Simulation summary

When InGa6N4As3 (R3m) is calculated with DFT (r2SCAN), the a-axis length is 3.582 Å, the cell parameter along the c axis is 62.43 Å, the density is 5.845 g cm⁻³, the mean NN distance is 2.069 Å, the minimum distance from As to its nearest neighbors is 2.328 Å and the first-shell As bond distance (max.) is 2.624 Å. We ran DFT (r2SCAN) on SrPdSb (P-6m2) (under uniaxial strain of +1% in the [1-100] direction) and found that its a-axis length is 4.593 Å, its cell parameter along the c axis is 4.496 Å, its density is 6.434 g cm⁻³, its mean NN distance is 2.910 Å, its minimum distance from Sb to its nearest neighbors is 2.639 Å and its first-shell Sb bond distance (max.) is 2.647 Å. We ran DFT (r2SCAN) on a Mn-on-Nb substitution in Zr2NbSi2 (P4/mbm) (on 1 of 6 sublattice sites) and found that its a-axis length is 6.863 Å, its cell parameter along the c axis is 3.758 Å, its average distance from the dopant site to its 4 nearest neighbors is 2.710 Å and its volumetric strain based on volume per atom is -0.274 %. When Li2SiTeO6 (R3) is calculated with DFT (r2SCAN), the a-axis length is 4.892 Å, the cell parameter along the c axis is 14.24 Å, the density is 4.482 g cm⁻³ and the mean NN distance is 1.852 Å. When GeSiCSn (R3m) is calculated with DFT (r2SCAN), the a-axis length is 3.735 Å, the cell parameter along the c axis is 18.38 Å, the density is 5.191 g cm⁻³ and the mean NN distance is 2.096 Å. We ran DFT (r2SCAN) on a Pb-on-Bi substitution (7-fold site) in La3HfBi5 (P6_3/mcm) (doped with 5% lead) (remark: doubtful: the k-mesh, or the interpolation on it, may be too coarse) and found that its a-axis length is 9.854 Å and its cell parameter along the c axis is 6.564 Å. When YAB (YAB) is calculated with BLYP, the a-axis length is 9.400 Å and the cell parameter along the c axis is 7.395 Å. As measured, YAl3(BO3)4 (R32) has a = 9.285, c = 7.23 Å (huntite-type trigonal, 300 K, hexagonal setting, powder X-ray diffraction). When AgCd2AlSe4 (Cm) (under uniaxial strain of -1.5% in the [100] direction) is calculated with hybrid DFT (HSE06), the a-axis length is 15.23 Å, the unit-cell edge length b is 4.200 Å, the cell parameter along the c axis is 7.431 Å, the density is 5.225 g cm⁻³, the mean NN distance is 2.498 Å and the minimum distance from Cd to its nearest neighbors is 2.576 Å.